Simulation summary

DFT (PBEsol) predicts that cubic CoSe2 (Pa-3) has a V/N of 15.7 A^3/atom. As measured, it has a volume of 16.76 Å³/atom (diffraction).

DFT (PBEsol) gives CaCu5-type YCu5 a V/N of 14.3 A^3/atom. As measured, it has a volume of 14.76 Å³/atom (diffraction).